ZnFe2O3 (No. 22)
functional: r2SCAN+U
calculated VBM–CBM gap: 0.39 eV

Hg8Cd7IrTe8Se8 (No. 1)
functional: r2SCAN+rVV10
G: 13 GPa
Young's modulus of elasticity: 37 GPa

Fe4N (Cmce)
functional: r2SCAN
volume: 10.9 Å³/atom
experiment: Fe4N (P-43m): volume 10.89 Å³/atom (diffraction)

CsRbPb2Cl6 (Pmn21)
functional: PBEsol+D3
average electron effective mass: 0.81 mₑ

HfTe3(001) [P21/m]/SnO2(100) [P42/mnm]
functional: r2SCAN+rVV10
remark: this method failed a lab check: work of separation
work of separation (WoS): 0.350 J/m²

Ag3AsS4 (I-42m)
functional: HSE06
volume: 23.1 Å³/atom
experiment: Ag3AsS4 (Pmn21): volume 22.33 Å³/atom (diffraction)

NdSe(100) [Fm-3m]/Mg2NF(001) [I41/amd]
functional: r2SCAN+rVV10
smallest cross-interface atomic separation: 2.67 angstrom
interface dipole barrier: 0.83 eV

LiCdInBr4 (P21/m)
functional: r2SCAN+rVV10
electric field gradient (EFG) Vzz at lithium nuclei: -0.019 ×10²¹ V/m²
EFG asymmetry parameter η at the Li site: 0.99
absolute value of eQV_zz/h at the lithium nucleus: 0.018 MHz
Li NQR frequency ν_NQR (highest line): 0.010 MHz
electric field gradient (EFG) Vzz at cadmium nuclei: -9.80 ×10²¹ V/m²
EFG asymmetry parameter η at the Cd site: 0.41

AuAlS2 (No. 72)
functional: PET-OMat-S+D3(BJ) (machine-learned potential)
minimum optical phonon frequency ω_min at the Γ point (imaginary modes negative): 48.81 cm-1
average lattice thermal conductivity at 300 K: 7.127 W/mK
directionally averaged lattice thermal conductivity at 300 K without isotope scattering: 7.179 W/mK

Ca3VCl8 (No. 166)
functional: r2SCAN+U+rVV10
minimum vanadium–chlorine bond distance d_min: 2.54 angstrom
minimum calcium–chlorine bond distance d_min: 2.69 angstrom

CaLa2YIr (P4/mmm)
functional: r2SCAN
electric field gradient (EFG) Vzz at calcium nuclei: -0.05 ×10²¹ V/m²
EFG asymmetry parameter η at the Ca site: 0.00
absolute value of eQV_zz/h at the calcium nucleus: 0.047 MHz
Ca NQR frequency ν_NQR (highest line): 0.010 MHz

LaRu3Si7 (No. 167)
functional: r2SCAN
bare plasma frequency ωpl: 2.10 eV
vF,rms: 2.91 ×10⁵ m/s
electrical resistivity times electron MFP: 35.3 ×10⁻¹⁶ Ω m²
minimum plasma energy ħω_p: 1.90 eV
largest principal plasma frequency: 2.20 eV
ρλ along the most favorable axis: 31.8 ×10⁻¹⁶ Ω m²

As2Se2S (C2/m)
functional: r2SCAN with spin–orbit coupling
remark: The undoped crystal's own electrons and holes change the coefficient by 10 μV/K or more up to 10¹⁹ per cm³ at 900 K, and the second set's often at heavier doping and lower temperature too. Those values hang on the gap, and on giving electrons and holes the same relaxation time. r2SCAN usually makes a gap too narrow. HSE06 gives these bands a gap of 1.18 eV
relaxation-time-normalized electrical conductivity of the undoped crystal at 600 K: 0.0018 ×10¹⁸ per Ω m s
relaxation-time-normalized electrical conductivity of the undoped crystal at 900 K: 0.056 ×10¹⁸ per Ω m s

FeP2O7 (No. 4)
functional: HSE06
calculated smallest valence-to-conduction band separation at the same k-point: 0.82 eV

Y6Mg23Ru (No. 225)
functional: r2SCAN
bare Drude plasma energy: 2.32 eV
lowest plasmon energy: 11.29 eV
−ε′/ε″ (633 nm): 0.72
αs (opaque sample): 27 %
daylight transmission at 10 nm thickness: 23 %
average imaginary part of the interband relative permittivity (800–2500 nm): 62

yttrium carbodiimide (No. 167)
functional: r2SCAN
r2SCAN band gap without spin-orbit coupling: 4.40 eV